Simulation summary

Within r²SCAN, the Pd2 Th5 (201) surface (space group C2/c) is found to have a work function φ of 3.3 eV.
Within the Bethe-Salpeter equation (on r2SCAN's bands, from G0W0's gap), ScAlO3 perovskite (space group Pnma) (gap: G0W0) is found to have a theoretical lowest dipole-allowed excitonic transition energy (using the G_0W_0 gap) of 7.02 eV.
As1 Bi1 Sr1 (space group Cmcm) was studied in r2SCAN+rVV10, where its real part of the dielectric constant at a wavelength of 633 nm equals -6.1 and its ε<sub>2</sub> at 633 nm equals 4.5.
Within r2SCAN+rVV10, ordered Sr<sub>0.5</sub>Ca<sub>0.5</sub>PbO<sub>3</sub> (space group Pmc2<sub>1</sub>) is found to have a volume of 14 Å³/atom.
A Zn vacancy in 6H-zinc sulfide (site 2b at 1/3 2/3 0.83) was studied in r2SCAN with HSE06 band edges (remark: further charges may be stable), where its FWHM at 300 K of the luminescence from electron capture by a centre of charge -1 equals 0.35 eV.
Mn3IBr7 (space group Cm) was studied in r2SCAN+U+rVV10, where its enthalpy of formation equals -0.9 eV atom⁻¹.
Within mBEEF, Al1 Au1 Cu1 Zn1 (space group F-43m) is found to have an electronic density of states near the Fermi level (within about 0.2 eV) of 0.175 states/eV per atom and a mean Fermi speed of 14.66 10⁵ m/s.
ordered Cd<sub>0.75</sub>Zn<sub>0.25</sub>O (space group Pmn2<sub>1</sub>) was studied in r2SCAN+SOC (remark: The undoped crystal's own electrons and holes change the coefficient by 10 μV/K or more up to 10¹⁸ per cm³ at 300 K, up to 10¹⁹ at 600 K and up to 10²⁰ at 900 K, and the second set's often at heavier doping and lower temperature too. Those values, of which some even have their sign reversed, hang on the gap, and on giving electrons and holes the same relaxation time. r2SCAN usually makes a gap too narrow. HSE06 gives these bands a gap of 1.29 eV), where its undoped thermopower at 300 K with ∇T along a equals -366 uV/K, its undoped thermopower at 600 K with ∇T along a equals -185 uV/K, its undoped thermopower at 900 K with ∇T along a equals -137 uV/K, its Seebeck coefficient S<sub>b</sub> of the undoped material at 300 K equals -370 uV/K, its Seebeck coefficient S<sub>b</sub> of the undoped material at 600 K equals -184 uV/K and its Seebeck coefficient S<sub>b</sub> of the undoped material at 900 K equals -134 uV/K.
Within r²SCAN, B4 Pt1 Sc1 (space group Pbam) is found to have a principal EFG component V<sub>zz</sub> at the Sc site of 0.50 ×10²¹ V/m², an EFG asymmetry parameter η at the Sc site of 0.72, a magnitude of e²qQ/h at the Sc site of 2.63 MHz and a frequency of the uppermost Sc NQR line of 0.533 MHz.
Within r2SCAN+U, Na2CuGaO4 (space group P2/m) is found to have a B<sub>0</sub> of 132 GPa.
Within r2SCAN+rVV10 with HSE06 band edges, a Se vacancy in As1 In1 Se3 (space group C2/m) (site 4i at 0.43 0 0.81) is found to have an unpaired-spin count for q = +2 of 0.00, an unpaired-spin count for q = +1 of 1 and an unpaired-spin count for q = 0 of 0.00.
Within r²SCAN, Cr1 Mn2 Ta2 Ti1 (space group C2/m) (on the lattice of Ta2CrMn2Co) is found to have an electronic density of states near the Fermi level (within about 0.2 eV) of 0.851 states/eV per atom.
MgHf4N5 (space group I4/m) was studied in r²SCAN, where its stiffness matrix element C<sub>16</sub> equals 20.6 GPa.
La1 Mg4 Pd2 (space group Cmmm) was studied in r²SCAN, where its mean Bader atomic volume of lanthanum equals 24.0 Å^3, its mean Bader atomic volume of magnesium equals 12.2 Å^3 and its mean Bader atomic volume of palladium equals 40.0 Å^3.
Within r²SCAN, In1 Pt2 Y2 (space group P4/mbm) is found to have an electron-phonon resistivity at 300 K of 34 μΩ·cm.
Within LDA, Li1 N1 O1 Pb1 (space group R3m) (remark: doubtful: it includes the strain energy of another functional's geometry) is found to have an enthalpy of formation of -0.6 eV atom⁻¹.
Within r2SCAN+rVV10, Ni1 Sb2 Sr2 (space group C2/m) is found to have an enthalpy of formation of -0.9 eV atom⁻¹.
Mn1 Si3 Sn3 V2 (space group C2) was studied in r²SCAN (remark: doubtful: it includes the strain energy of another functional's geometry), where its enthalpy of formation equals 0.2 eV atom⁻¹.
Within PBEsol, zinc-blende iron mononitride is found to have an enthalpy of formation of -0.3 eV atom⁻¹.
Cl4 Cs2 F2 Hf1 (space group C2/m) was studied in r2SCAN+rVV10, where its energy above the hull (EAH) equals 29 meV/atom, its energy of cohesion equals 4.54 eV atom⁻¹, its density ρ equals 4.26 g/cm³ and its E<sub>form</sub> (SOC) equals -2.845 eV atom⁻¹.
Ca1 Cs2 Mg1 P2 (space group P-4m2) was studied in r2SCAN+rVV10, where its d<sub>NN</sub>(Ca–P) equals 2.78 Å, its d<sub>NN</sub>(Mg–P) equals 2.78 Å and its d<sub>NN</sub>(Cs–P) equals 3.73 Å.
B4 Mg1 Ta1 (space group P6/mmm) was studied in r²SCAN, where its reflectance at a wavelength of 450 nm equals 40 %, its reflectance at a wavelength of 550 nm equals 48 %, its reflectance at a wavelength of 633 nm equals 52 % and its reflectance at a wavelength of 650 nm equals 52 %.
Within r2SCAN with HSE06's shift, Ge<sub>10</sub>S<sub>74</sub>Te<sub>11</sub>Se<sub>5</sub> glass (remark: a learned potential made the glass) is found to have a n(1550 nm) of 2.367.
Al1 Ca2 F1 O9 Si2 Ti1 (space group P1) was studied in r²SCAN, where its B<sub>0</sub> equals 133 GPa.
Al4 As2 N1 P1 (space group Amm2) (on the lattice of Ga4NPAs2) was studied in PBEsol, where its theoretical band gap equals 0.0 eV.
Br12 Ca7 Se1 (space group R-3) was studied in r2SCAN+rVV10, where its mean Bader atomic volume of calcium equals 13.7 Å^3, its mean Bader atomic volume of selenium equals 38.0 Å^3 and its mean Bader atomic volume of bromine equals 42.0 Å^3.
Cu2 Pr1 Sn2 (space group P4/nmm) was studied in r²SCAN, where its interband imaginary permittivity ε″ at 0.5 eV equals 57, its interband imaginary permittivity ε″ at 0.75 eV equals 32, its interband imaginary permittivity ε″ at 1 eV equals 20, its interband imaginary permittivity ε″ at 1.25 eV equals 19, its interband imaginary permittivity ε″ at 1.5 eV equals 18 and its interband imaginary permittivity ε″ at 2 eV equals 21.
hafnium silicate (HfSiO<sub>4</sub>) (space group I-4m2) was studied in mBEEF, where its volume equals 11 Å³/atom. In experiments on HfSiO4 (I41/amd), the volume is 10.73 Å³/atom (diffraction).
the Th3 Tl5 (110) surface (space group Cmcm) (top layer half a layer of Tl, then Th) was studied in r²SCAN, where its change in distance of the outermost Tl atoms from the slab midplane on relaxation equals -0.27 Å.
Mn1 Si3 Ti2 (space group P6<sub>3</sub>/mmc) was studied in r²SCAN, where its n(Ti 3d) per atom summed over filled states equals 3.0, its Ti 3d-band center vs. E<sub>F</sub> (occupied states) equals -1.83 eV, its n(Mn 3d) per atom summed over filled states equals 6.1, its Mn 3d-band center vs. E<sub>F</sub> (occupied states) equals -1.95 eV, its n(Si 3p) per atom summed over filled states equals 3.0 and its Si 3p-band center vs. E<sub>F</sub> (occupied states) equals -4.89 eV.
Within r2SCAN+rVV10, the kesterite Cu<sub>2</sub>ZnGeTe<sub>4</sub>(001)/rock-salt MgO(100) interface is found to have a work of separation of 0.52 J m⁻² and a shortest nearest-neighbour distance across the interface of 2.01 Å.
silver(II) oxide (AgO) (space group I4<sub>1</sub>/a) was studied in r²SCAN, where its stiffness matrix element C<sub>16</sub> equals 2.0 GPa.